DFT results

With r²SCAN, we obtain for NaAmO2(CO3) (P63/mmc) a distance to the convex hull of 79 meV atom⁻¹, a cohesion energy of 5.22 eV/atom, a density of 5.80 g/cc and a formation energy per atom including spin-orbit coupling of -2.117 eV/atom.

With r²SCAN, we obtain for NiCu2 (Pnma) an average net Bader charge per Ni atom of -0.06 e and an average net Bader charge per Cu atom of 0.03 e.

Calculations on Ba2PbUS6 (C2/m) with HSE yield a calculated energy gap of 1.54 eV.

With r²SCAN, we obtain for Ca2PtGaO6 (P21/c) (at 600 kelvin) a frequency below which phonons contribute 50% of κ_L in 100 nm grains of 82 1/cm and a frequency below which phonons contribute 90% of κ_L in 100 nm grains of 198 1/cm.

Calculations on Ge2As2Te5 (P-3m1) (-0.75% uniaxial strain along [11-20]) with r²SCAN+rVV10 yield a V/N of 27.4 Å3/atom.

With PET-OMat-S (machine-learned potential), we obtain for Co2PtNi (I4/mmm) a lowest zone-center optical phonon frequency (negative if imaginary) of 149.5 1/cm.

Calculations on Tl3AgBe2F8 (P-3m1) with r²SCAN yield a DOS effective mass m_d* of the conduction band of 1.4 m_e, an effective conduction band density of states (300 K) of 4.1e+19 cm⁻³, an energy separation to the next conduction band of 1.11 eV, a hole density-of-states effective mass of 49 m_e, an effective density of states in the valence band at 300 K of 8.5e+21 cm⁻³ and an energy separation ΔE to the next valence band of 0.00 eV.

Calculations on K2CeHgS4 (P2/m) with r²SCAN+rVV10 yield a DOS effective mass m_d* of the conduction band of 31 m_e, an effective conduction band density of states (300 K) of 4.2e+21 cm⁻³, an energy separation to the next conduction band of 0.00 eV, a hole effective mass m_p* of 1.3 m_e, a hole density-of-states effective mass of 2.4 m_e and an effective density of states in the valence band at 300 K of 9.3e+19 cm⁻³.

With r²SCAN, we obtain for Rb2Pt(CN)4 (Imma) a frequency of the strongest IR mode of 2173 1/cm, an IR intensity of the most intense mode of 421 km/mol, a ΣI_IR of 1264 km/mol and a frequency of the highest polar LO mode of 2182 1/cm.

Calculations on In2Ga3P5 (Imm2) ((100)-plane biaxial strain: +1.6%) with r²SCAN+D4 yield a calculated energy gap of 1.32 eV. Experiment gives Ga0.6In0.4P (alloy, F-43m) a band gap of 1.85 eV (approximate; 30-35 nm film made by In ion implantation of GaP(111) and annealing).

With r²SCAN, we obtain for Cs2ScPu3O12 (R-3m) a net spin moment with SOC of 2.84 μB per formula unit.

Calculations on Y3Mg3Zn2Al (P-62m) with r²SCAN yield an Y-site V_zz of -5.58 ×10²¹ V/m², a η_Q(Y) of 0.83, a Mg-site V_zz of 0.17 ×10²¹ V/m², a η_Q(Mg) of 0.64, a size of the Mg NMR quadrupolar coupling C_Q of 0.798 MHz and a max. NQR freq. (Mg) of 0.224 MHz.

With HSE, we obtain for ScY2N3 (Immm) a calculated minimum direct band gap of 1.496 eV.

With a learned potential, we obtain for Ge–Si–Se glass (29 at.% Ge, 20 at.% Si and 51 at.% Se) a density of 3.908 g/cc, an atomic density (N) of 35.149 atoms/nm³ and a mean number of nearest neighbours per atom of 2.977.

With r²SCAN, we obtain for CaPdCd2 (Pnma) an interband ε_2 at 3 eV of 7.9 and an interband ε_2 at 5 eV of 3.8.

Calculations on CoPt6Cu (P4/mmm) with r²SCAN yield a magnetization M of 0.00 μB per atom. Measurements on CoPt6Cu (alloy, Pm-3m) find a saturation moment per atom of 0.35 μB (5 K, SQUID magnetization at 5 T).